DFT results

compound; space group; system; experiment; method; remark; result
monoclinic Ag6AtCl5; C2/m, no. 12; -; -; r²SCAN shifted to the HSE06 gap; -; "calculated absorption edge offset above Eg 1.33 eV; energy at which direct absorption first reaches 10 per micrometre 4.05 eV; direct optical absorption coefficient α at λ = 589 nm 0.20 per μm; photovoltaic efficiency limit of a 0.5 μm film from direct optical transitions 7.6 %"
Ba2SmCu3O7; Pmmm; (010) surface, ending in Cu3O4 over Ba2SmO3 and, on the other side, ending in Ba2SmO3 over Cu3O4; -; r2SCAN meta-GGA; -; "γ_avg 1.11 J/m2; isotropic part of the mean tensile surface stress 2.3 N/m"
cubic spinel cadmium indate; -; -; -; rVV10; -; ΔHf -1.59 eV atom⁻¹
monoclinic NaSbTe2; C2/m, no. 12; -; -; PET-MAD-S 1.6 (machine-learned potential); -; cell volume per atom 31.8 Å³ per atom
Fe2TiSi; Fm-3m; -; -; DFT (PBEsol); -; "modulus of rigidity 159 GPa; Young's modulus 393 GPa"
tetragonal W2FeB2; P4/mbm, no. 127; -; -; r²SCAN with spin–orbit coupling; -; orbital moment of Fe for c-axis magnetisation 0.123 μ_B
rhombohedral Mg2CrCo3S8; R-3m, no. 166; neutral S_Mg center, calculated in a cell of 28 atoms; -; HSE06 hybrid DFT; "not the ground state; doubtful: the moment doesn't fit the electron count, so bands are partly filled on this k-mesh"; "calculated largest Eg near the Fermi energy 0.797 eV; calculated energy gap between occupied and unoccupied states 0.000 eV; net spin magnetic moment per cell 6.5 μ_B; largest local magnetic moment (spin contribution) 2.984 μ_B"
tetragonal MgPtGa; I4mm, no. 107; -; -; DFT-LDA; -; "N(E) within ~0.2 eV of EF 0.273 states/eV per atom; average electron speed at the Fermi level 8.462 10⁵ m/s"
monoclinic Mg3SnSi2O8; C2/m, no. 12; (100) in-plane biaxial strain of -2%; -; SevenNet-0 (machine-learned potential); -; cell volume per atom 12.4 Å³ per atom
rhombohedral CaAu4As2; R-3m, no. 166; -; -; PET-MAD-S 1.6 (machine-learned potential); -; ΔHf -0.31 eV atom⁻¹
tetragonal NbSiO4; I41/amd, no. 141; -; -; r2SCAN meta-GGA; -; "Nb c-axis RMS displacement at 298 K 0.046 Å; root-mean-square displacement of niobium perpendicular to the c axis at 298 K 0.053 Å; Si c-axis RMS displacement at 298 K 0.045 Å; root-mean-square displacement of silicon perpendicular to the c axis at 298 K 0.061 Å; O c-axis RMS displacement at 298 K 0.061 Å; root-mean-square displacement of oxygen perpendicular to the c axis at 298 K 0.084 Å"
trigonal KSnGaF6; P312, no. 149; -; -; r2SCAN meta-GGA; without LO-TO splitting; highest-frequency Γ mode without LO–TO splitting 511 cm-1
tetragonal FeCo2Pd3; P4/mmm, no. 123; -; -; r2SCAN meta-GGA; the magnetic order is undecided; "largest atomic magnetic moment 3.07 μ_B; saturation magnetization 1.15 T; absolute DOS spin polarization at EF 66 %; energy of the lowest non-ferromagnetic order relative to the ferromagnetic state 3 meV per magnetic atom"
orthorhombic vanadium tetrafluoride; Pnnm, no. 58; -; -; r²SCAN+U+rVV10 shifted to the HSE06 gap; -; "static index of refraction (electronic only) 1.62; ε∞ 2.61; real part of the complex refractive index at 589 nm 1.64; long-wavelength birefringence 0.172; optical anisotropy Δn (589 nm) 0.184; Abbe no. 35"
triclinic AuIn17Se27; P1, no. 1; -; -; r²SCAN+rVV10; -; "mass per unit volume 6.00 g/cm^3; energy relative to competing phases 16 meV per atom; E_coh per atom 3.33 eV atom⁻¹"
tetragonal KNaLiPS4; I-4, no. 82; -; -; r2SCAN meta-GGA; -; "shortest P–S distance 2.05 Å; shortest Li–S distance 2.46 Å; shortest Na–S distance 2.79 Å; shortest K–S distance 3.28 Å"
orthorhombic NaCa2TcN4; Pmn21, no. 31; -; -; r2SCAN meta-GGA; -; "shortest Tc–N distance 1.77 Å; shortest Ca–N distance 2.26 Å; shortest Na–N distance 2.29 Å"
tetragonal Sc9InAl2; P4/mmm, no. 123; -; -; r2SCAN meta-GGA; -; "d ln μ/d ln V of the magnetic moment μ 0.47; bulk modulus B 65.5 GPa"
cubic tungsten trioxide; -; -; WO3 (P21/c): density = 7.16 g/cm³ (crystalline, approximate); r²SCAN+U; -; "mass per unit volume 7.03 g/cm^3; energy relative to competing phases 38 meV per atom"
SrFeOsO6; P312; -; -; r²SCAN+U; -; "αs (opaque sample) 77 %; visible light transmittance of a 10 nm film 69 %; width of the hyperbolic region 0.00 eV; interband ε2 averaged over 800–2500 nm 1.7"
trigonal HgGeS; P3m1, no. 156; holes in the valence band; -; r²SCAN with spin–orbit coupling; The undoped crystal's own electrons and holes change the coefficient by 10 μV/K or more up to 10¹⁸ per cm³ at 600 K and up to 10¹⁹ at 900 K, and the second set's often at heavier doping and lower temperature too. Those values hang on the gap, and on giving electrons and holes the same relaxation time. r2SCAN usually makes a gap too narrow. HSE06 gives these bands a gap of 0.94 eV; "S (900 K, doping 1e+18 cm⁻³) 20 μV K⁻¹; S (900 K, doping 1e+19 cm⁻³) 467 μV K⁻¹; S (900 K, doping 1e+20 cm⁻³) 317 μV K⁻¹; S (900 K, doping 1e+21 cm⁻³) 147 μV K⁻¹"
monoclinic RbMnAuCl6; C2, no. 5; -; -; HSE06 hybrid DFT; -; largest magnitude of the magnetisation integrated over one Mn-centred atomic sphere 4.39 μ_B
trigonal MgSb5; P-3m1, no. 164; -; -; r²SCAN+rVV10; -; "mass per unit volume 5.89 g/cm^3; energy relative to competing phases 25 meV per atom; E_coh per atom 2.74 eV atom⁻¹; DOS(EF) 0.10 per eV per atom"
tetragonal Ca2MgIr3Ga4; P-4m2, no. 115; -; -; r2SCAN meta-GGA; -; product of resistivity and electron mean free path along the least favourable axis 27.7 ×10⁻¹⁶ Ω m²
La3GaO6; Cmc21; Ga on La's site, site 8b at 0.19 0.39 0.04, in the growth that favours it most; -; r²SCAN with HSE06 band edges; further charges may be stable; E_form (EF at midgap) 2.02 eV
monoclinic ordered Zr0.5Ti0.5O2; Pc, no. 7; -; ZrTiO4 (alloy, Pbcn): formation enthalpy = -2024 kJ/mol (298.15 K, oxide-melt solution calorimetry); DFT (PBEsol); doubtful: two programs disagree under PBEsol; ΔHf -3.31 eV atom⁻¹
MnFe6; P-6m2; (11-20) surface; -; r2SCAN meta-GGA; -; work function φ 4.03 eV
Sr2Nb2O7; C2/m; -; -; r2SCAN meta-GGA; -; "second-order elastic constant C11 108 GPa; second-order elastic constant C12 65.0 GPa; second-order elastic constant C13 71.7 GPa; second-order elastic constant C22 99.4 GPa; second-order elastic constant C23 70.3 GPa; second-order elastic constant C33 103 GPa"
trigonal Cs2IrAgH6; P-3m1, no. 164; -; -; r2SCAN meta-GGA; -; "hydrogen electric field gradient (Vzz) 1.17 ×10²¹ V/m²; EFG asymmetry parameter η at the H site 0.04; magnitude of e²qQ/h at the H site 0.081 MHz; highest-frequency H NQR line 0.062 MHz"
rhombohedral NaGaNb(PO4)3; R3c, no. 161; -; -; r2SCAN meta-GGA; -; "mean Na Bader volume 9.5 Å³; mean Ga Bader volume 6.6 Å³; mean Nb Bader volume 8.8 Å³; mean P Bader volume 2.8 Å³; mean O Bader volume 16.3 Å³"
triclinic KYHP3O10; P-1, no. 2; -; -; r2SCAN meta-GGA; -; ΔHf -2.62 eV atom⁻¹
hexagonal Hf2NbB6; P6/mmm, no. 191; -; -; r2SCAN meta-GGA; -; "interband contribution to ε2 at 3 eV 14; interband contribution to ε2 at 5 eV 10"